DFT results

Q: What does Boltzmann equation in r2SCAN, with Mg's mass set to 65.4 give for MgSnN2 (space group Pna21) (temperature: 300, mass of: Mg, mass: 65.4)?
A: The orientation-averaged phonon thermal conductivity at 300 K from the Boltzmann transport equation using r²SCAN and a modified mass for one element is 49.82 W/mK, the largest eigenvalue of κ_lat (r2SCAN, phonon BTE, T = 300 K, one element's mass altered) is 54.61 W/mK, the lowest directional κL at 300 K (r2SCAN, phonon BTE, mass of one element altered) is 45.90 W/mK, the ratio of κph along the most conductive direction to that along the least conductive at 300 K with one element assigned a different mass (Boltzmann transport, r²SCAN meta-GGA) is 1.19, the r2SCAN BTE isotope-pure κph at T = 300 K, averaged over directions, with one element assigned a different mass is 61.84 W/mK and the average phonon linewidth-to-frequency ratio at 300 K from the r2SCAN Boltzmann transport equation with the mass of one element modified is 0.37 %.

Task: estimate the r2SCAN+U result for MnCr2MoO8 (space group Cmmm).
Answer: magnetic moment on the manganese atom 2.83 μ_B, magnetic moment on the chromium atom 2.17 μ_B and magnetic moment on the molybdenum atom 0.61 μ_B

Task: estimate the r²SCAN result for Rh₄IrAl₅ intermetallic (space group P4/mmm, #123).
Answer: volume per atom 13 Å³/atom

Task: estimate the r2SCAN+rVV10 result for amorphous Ge₃₅Sb₃₂Te₃₃ (at.%) (remark: a learned potential made the glass; its conductivities tend to be high).
Answer: amorphous limit of thermal conductivity (Cahill–Pohl) at 300 K 0.31 W/mK, high-temperature minimum thermal conductivity (Cahill model) 0.32 W/mK, longitudinal sound speed cL 2.64 km s⁻¹ and transverse sound velocity 1.47 km s⁻¹

Task: estimate the PET-OMat-S (machine-learned potential) result for a neutral Mg antisite on the vanadium site (Mg_V) in MgVRu₂ intermetallic (space group P4/mmm, #123) (32-atom cell, μi = μi(pure element)).
Answer: defect formation enthalpy ΔHf 1.9 eV

Q: What does r²SCAN give for CuSn intermetallic (space group Cmcm, #63)?
A: The ρ × λ (worst axis) is 11.6 ×10⁻¹⁶ Ω m².

Task: estimate the r²SCAN result for La₂Mg₄RhPd intermetallic (space group Amm2, #38).
Answer: La 5d partial density of states at the Fermi level per eV per La atom 1.08, La 4f partial density of states at the Fermi level per eV per La atom 0.11, Rh 4d partial density of states at the Fermi level per eV per Rh atom 0.34 and Pd 4d partial density of states at the Fermi level per eV per Pd atom 0.11

Task: estimate the r²SCAN result for the ruthenium aluminum silicide Ru₆AlSi₅ (space group Immm, #71).
Answer: stiffness matrix element C11 425 GPa, stiffness matrix element C12 146 GPa, stiffness matrix element C13 248 GPa, stiffness matrix element C22 523 GPa, stiffness matrix element C23 146 GPa and stiffness matrix element C33 423 GPa

Task: estimate the r²SCAN result for FNTh (space group R3̄m, #166).
Answer: lattice thermal conductivity along the most conductive direction at 300 K (BTE, r2SCAN) 10.35 W/mK

Q: What does r2SCAN+rVV10 give for the mercury cadmium sulfide HgCd₂S₃ (space group Cmc2₁, #36)?
A: The averaged Hg self-IFC is 70 N/m, the averaged Cd self-IFC is 97 N/m and the averaged S self-IFC is 124 N/m.

Task: estimate the HSE06 fit to orders result for the mercury rhenium chloride HgReCl₆ (space group P3̄1c, #163) (transition: Néel).
Answer: HSE06 Weiss constant from a fit to ordered spin states -148 K

Q: What does HSE give for BMnO₃ (space group P2₁/m, #11)?
A: The largest sphere-integrated Mn moment magnitude is 3.33 μ_B.

Q: What does r²SCAN give for Sr2ZrNbO6 (space group C2/m)?
A: The ρ is 5.59 g/cc, the E_coh per atom is 6.59 eV per atom and the density of states at the Fermi energy is 0.25 per eV per atom.

Q: What does r²SCAN give for RhAl4Ge (space group I41/amd)?
A: The Ge 4p orbital occupancy per atom is 3.2 and the germanium 4p band centre (filled states only, Fermi level at zero) is -3.86 eV.

Q: What does HSE06 + SOC give for mobile electrons in strontium iridium germanide SrIr₂Ge₂ (space group I4/mmm, #139)?
A: The Seebeck coefficient (1e+18 cm⁻³ doping, 600 K) is -1 μV K⁻¹, the Seebeck coefficient (1e+19 cm⁻³ doping, 600 K) is -1 μV K⁻¹, the Seebeck coefficient (1e+20 cm⁻³ doping, 600 K) is -1 μV K⁻¹ and the Seebeck coefficient (1e+21 cm⁻³ doping, 600 K) is -1 μV K⁻¹.

Q: What does SevenNet-l3i5 (machine-learned potential) give for Mg2AgF5 (space group Cmcm) (+2% biaxial strain in the (001) plane, other dimensions held)?
A: The energy relative to the unstrained structure is 4.852 meV/atom and the avg. in-plane stress (+ = tension) is 2.845 GPa.

Task: estimate the r²SCAN result for the gadolinium niobium nitride GdNb₂N₄ (space group Cmcm, #63).
Answer: magnetic moment on the gadolinium atom 6.87 μ_B

Task: estimate the r2SCAN+rVV10 result for Cs₂AgCmI₆ (space group Fm3̄m, #225).
Answer: ΔE to next VB (same spin) 0.01 eV

Task: estimate the GGA-PBEsol result for a thin film exposing the (110) face of Nb₈Pt intermetallic (~14 Å thick, outermost Nb replaced by Ta).
Answer: mean NN distance 2.766 angstrom, vertical height h between the lowest and highest atoms 11.23 angstrom and distance from a substituted site to the nearest host atom in the film 2.747 angstrom

Q: What does DD-PBE0 give for åkermanite (Ca₂MgO₇Si₂)?
A: The calculated band gap Eg is 7.9 eV.
In the lab, Ca2MgO7Si2 (P-421m) shows an optical gap of 7.0 eV (roughly, between 10 K and room temperature, from the excitation spectra of Eu²⁺).

Q: What does HSE give for Ba₂CoAl intermetallic (space group R3m, #160)?
A: The volume per atom is 36 Å³/atom.

Q: What does r²SCAN give for the strontium iridium niobium oxide Sr₂IrNbO₆ (space group C2/m, #12) (remark: has imaginary modes)?
A: The largest imaginary phonon frequency is -47 cm⁻¹ and the maximum phonon frequency is 829 cm⁻¹.

Task: estimate the r2SCAN+rVV10 result for orthorhombic benzene (C₆H₆).
Answer: B0 10 GPa

Q: What does r²SCAN give for FMoNaO₃ (space group P2₁/m, #11)?
A: The E above hull is 0.0 meV/atom, the E_coh per atom is 5.07 eV per atom and the ρ is 3.83 g/cc.

Task: estimate the r2SCAN + SOC result for VZn₃ intermetallic (space group R3̄m, #166).
Answer: orbital magnetic moment of vanadium with spins along [110] -0.020 μ_B

Q: What does r²SCAN give for the ruthenium germanide RuGe₂ (space group C2/m, #12)?
A: The Re(ε) at 633 nm is 23 and the imaginary part of the dielectric function at 633 nm is 19.

Q: What does r2SCAN+rVV10 shifted to the HSE06 gap give for C₁₀H₂₀N₂O₃ (space group P1, #1)?
A: The direct optical absorption onset E_onset at 1 μm⁻¹ is 6.56 eV, the calculated absorption onset relative to the band gap is 0.03 eV, the direct optical absorption onset E_onset at 10 μm⁻¹ is 6.66 eV, the coefficient of direct absorption for 589 nm light is 0.00 per μm and the ideal solar cell efficiency η (thickness L = 0.5 μm, direct absorption) is 0.0 %.

Q: What does HSE give for Ba₂InSe₅Te (space group Cmc2₁, #36)?
A: The calculated band gap Eg is 0.0 eV.

Q: What does r²SCAN give for Ca₃Se₅Si (space group Pbcm, #57)?
A: The ρ is 3.62 g/cc, the decomposition energy ΔEd (compound minus competing phases) is 41 meV/atom and the E_coh per atom is 4.30 eV per atom.

Task: estimate the r²SCAN result for the titanium vanadium selenide Ti₂VSe₄ (space group Cm, #8).
Answer: shear modulus G 43.0 GPa, E 106 GPa, Poisson's ratio σ 0.23, ρ 5.46 g/cc, hydrostatic bulk modulus 66.3 GPa and universal anisotropy 0.26

Q: What does BLYP give for full-Heusler HfNi₂Sn (space group Fm3̄m, #225)?
A: The lattice parameter a is 6.382 angstrom.
As measured, it has a = 6.237 Å (AlCu2Mn type, powder).

Task: estimate the HSE result for GeIn₂O₆Zn (space group R3, #146).
Answer: calculated direct gap Eg,dir 3.361 eV